Simulation summary

Within DFT (r2SCAN), AcBeZrN$_{3}$ (P2$_{1}$/m, no. 11) is found to have a formation energy of -1.52 eV per atom.

Within DFT (r2SCAN), Sr2Cu4Sb3As (P-4m2) is found to have an occupation n_3d per Cu atom of 9.8, a centre of gravity of the occupied Cu 3d states with respect to the Fermi energy of -3.14 eV, an occupation n_5s per Sb atom of 1.7, a centre of gravity of the occupied Sb 5s states with respect to the Fermi energy of -9.70 eV, an occupation n_5p per Sb atom of 4.2 and a centre of gravity of the occupied Sb 5p states with respect to the Fermi energy of -3.11 eV.

LaNi$_{3}$CuZn (P2/m, no. 10) was studied in DFT (r2SCAN), where its elastic constant C$_{46}$ equals -17.3 GPa.

Co$_{3}$Pt (I4/mmm, no. 139) (-3% uniaxial strain parallel to [001]) was studied in DFT-PBEsol, where its net magnetic moment μ equals 1.37 μB/atom.

LaAuS2 (P21/m) was studied in r2SCAN+rVV10, where its shortest Au–S distance equals 2.32 Å and its shortest La–S distance equals 2.88 Å.

CaSnF4 (P4/mmm) was studied in r2SCAN shifted to the HSE06 gap, where its RI at 589 nm (polarization ⊥ c) equals 1.77 and its refractive index n$_{c}$ at 589 nm equals 1.75.

Holes in LaMoN3 (C2/c) was studied in r2SCAN with spin–orbit coupling, where its S (300 K, doping 1e+18 cm⁻³) equals 710 uV/K, its S (300 K, doping 1e+19 cm⁻³) equals 512 uV/K, its S (300 K, doping 1e+20 cm⁻³) equals 316 uV/K and its S (300 K, doping 1e+21 cm⁻³) equals 139 uV/K.

potassium superoxide (P2$_{1}$/c, no. 14) was studied in DFT (r2SCAN), where its elastic constant C$_{46}$ equals -0.4 GPa.

La$_{2}$AsTe (110) (P4/mmm, no. 123) (d$_{slab}$ = 15.6 Å) was studied in vdW-DF2, where its computed electronic band gap equals 0.00 eV.

C$_{14}$H$_{8}$AuFeN$_{7}$ (C2/m, no. 12) was studied in r2SCAN+rVV10, where its iron electric field gradient (V$_{zz}$) equals -2.90 ×10²¹ V/m².

cubic MgAu(100)/monoclinic TiS$_{3}$(001) was studied in r2SCAN+rVV10 (remark: this method failed a lab check: work of separation), where its W$_{sep}$ equals 1.51 J/m^2.

K$_{2}$AcPuSe$_{4}$ (P2/m, no. 10) was studied in hybrid DFT (HSE06), where its computed electronic band gap equals 2.29 eV.

Within r2SCAN shifted to the HSE06 gap, Cu2Mg7O9 (P-1) is found to have a long-wavelength refractive index of 1.82, an electronic part of the relative permittivity (ε$_{el}$) of 3.33, a real part of the complex refractive index at 589 nm of 1.87, a Δn (long-wavelength limit) of 0.208, a double refraction for 589 nm light of 0.260 and a V-number of 23.

cadmium gallate (Imma, no. 74) was studied in DFT (r2SCAN), where its net magnetic moment μ equals 0.00 μB/atom.

GaAl$_{2}$P$_{2}$Sb (I$\bar{4}$m2, no. 119) (biaxially strained by +2% in the (001) plane) was studied in DFT (r2SCAN), where its softest optical mode frequency at q = 0 (negative if unstable) equals 80.65 cm-1, its average κ$_{L}$ at 300 K equals 29.50 W/(m K), its in-plane (⊥ c) lattice thermal conductivity at 300 K equals 34.91 W/(m K) and its lattice thermal conductivity (κ$_{xx}$ + κ$_{yy}$ + κ$_{zz}$)/3 at 300 K with one isotope per element equals 30.43 W/(m K).

Within DFT (r2SCAN), La$_{3}$MgPt (C2/m, no. 12) is found to have a shortest Mg–Mg bond length of 2.89 Å and a shortest La–Pt distance of 3.00 Å.

H$_{3}$S$_{2}$ (P1, no. 1) was studied in rev-vdW-DF2, where its mean atomic volume equals 14.8 Å³ per atom.

Within DFT (r2SCAN), trinickel diarsenide (Ibam, no. 72) is found to have an elastic constant C$_{44}$ of 29.9 GPa, an elastic constant C$_{55}$ of 50.4 GPa and an elastic constant C$_{66}$ of 80.2 GPa.

Within DFT (r2SCAN), BaCa$_{2}$Ga$_{2}$Al$_{2}$ (R$\bar{3}$m, no. 166) is found to have a real part of the relative permittivity at 633 nm of 9.4 and an imaginary permittivity ε″ at 633 nm of 31.

NaBa$_{2}$InO$_{4}$ (P4/mmm, no. 123) was studied in DFT (r2SCAN) (remark: with most of the surface rearranged), where its surface energy weighted by Wulff facet area fractions equals 0.59 J/m^2, its flatness of the Wulff polyhedron equals 1, its crystal elongation from the Wulff construction equals 1.13, its Wadell sphericity of the Wulff polyhedron equals 0.942 and its formation energy of a 5 nm nanoparticle equals -2.052 eV per atom.

Sc$_{2}$MgGa$_{2}$ (P4/mbm, no. 127) was studied in DFT (r2SCAN), where its occupation n_3d per Sc atom equals 1.9, its centre of gravity of the occupied Sc 3d states with respect to the Fermi energy equals -1.36 eV, its occupation n_4s per Ga atom equals 1.3, its centre of gravity of the occupied Ga 4s states with respect to the Fermi energy equals -6.44 eV, its occupation n_4p per Ga atom equals 2.8 and its centre of gravity of the occupied Ga 4p states with respect to the Fermi energy equals -2.15 eV.

NaPt$_{2}$Ga$_{4}$ (Pnma, no. 62) was studied in DFT (r2SCAN), where its computed electronic band gap equals 0.00 eV.

HfZrCo$_{2}$Zn (Imm2, no. 44) was studied in DFT (r2SCAN), where its hafnium electric field gradient (V$_{zz}$) equals 5.27 ×10²¹ V/m², its quadrupole asymmetry parameter for hafnium equals 0.49, its Hf quadrupolar coupling magnitude equals 429 MHz, its highest-frequency Hf NQR line equals 89.7 MHz, its zirconium electric field gradient (V$_{zz}$) equals 2.07 ×10²¹ V/m² and its quadrupole asymmetry parameter for zirconium equals 0.70.

Within r2SCAN+rVV10, BaZn$_{2}$SnBi (P4/nmm, no. 129) is found to have a bismuth electric field gradient (V$_{zz}$) of -53.7 ×10²¹ V/m², a quadrupole asymmetry parameter for bismuth of 0.00, a Bi quadrupolar coupling magnitude of 548 MHz and a highest-frequency Bi NQR line of 91.3 MHz.

RaSrPb₂O₆ (#26) was studied in DFT (r2SCAN), where its mean atomic volume equals 15.6 Å³ per atom.

Cr6AlSi (Pm-3) was studied in DFT (r2SCAN), where its real part of the relative permittivity at 633 nm equals 5.2 and its imaginary permittivity ε″ at 633 nm equals 28.

D03 triiron aluminide (biaxially strained by +2% in the (001) plane) was studied in MEAM (force field), where its mean atomic volume equals 12.2 Å³ per atom.

Li$_{4}$Sr$_{3}$Si$_{2}$N$_{6}$ (C2/m, no. 12) was studied in an estimate of Ce³⁺'s light (PBEsol ΔSCF and a learned potential's force constants), where its predicted Stokes shift ΔS of the Ce³⁺ activator equals 0.22 eV and its est. emission FWHM per band (Ce³⁺ doublet, 300 K) equals 194 meV.

Within DFT (r2SCAN), Zn$_{2}$(BO$_{3}$)(OH) (P2$_{1}$, no. 4) (for T = 300 K) is found to have a frequency at 50% cumulative lattice thermal conductivity of 45 cm-1 and a frequency at 90% cumulative lattice thermal conductivity of 93 cm-1.

Y$_{3}$NiTe (C2/m, no. 12) was studied in r2SCAN+rVV10, where its formation energy equals -0.78 eV per atom.

Mg4VN4 (P-1) was studied in DFT (r2SCAN), where its G-modulus equals 74.6 GPa, its elastic modulus equals 189 GPa, its Poisson's ratio (μ) equals 0.27, its crystallographic density D$_{x}$ equals 3.27 g/cm^3, its inverse volume compressibility equals 134 GPa and its A^U equals 0.58.

Within r2SCAN+rVV10 with HSE06 band edges, V on Mg's site in Mg2CdTe3 (Cc) (site 4a at 0 0.08 0, in the growth that favours it most) is found to have an energy of formation for net charge +3 with the electron chemical potential at the VBM of 0.87 eV, an energy of formation for net charge +2 with the electron chemical potential at the VBM of 0.25 eV, an energy of formation for net charge +1 with the electron chemical potential at the VBM of 0.01 eV, an energy of formation for net charge 0 with the electron chemical potential at the VBM of 1.16 eV, an energy of formation for net charge -1 with the electron chemical potential at the VBM of 3.90 eV and an energy of formation for net charge -2 with the electron chemical potential at the VBM of 7.42 eV.